{"compound": "NaNbS2", "space_group": "P-6m2, hexagonal", "method": "r²SCAN", "volume [Å³ per atom]": 17.9, "measured": "NaNbS2 (P63/mmc): volume = 17.81 Å³/atom (diffraction)"}
{"compound": "Ti5Fe16Al4Si3", "space_group": "Immm, orthorhombic", "method": "r²SCAN", "volume [Å³ per atom]": 11.5}
{"compound": "Sb2Au2Sn", "space_group": "P3m1, trigonal", "method": "r²SCAN", "volume [Å³ per atom]": 25.0}
{"compound": "MnFeO3", "space_group": "Cc, monoclinic", "method": "r²SCAN+U", "volume [Å³ per atom]": 10.2}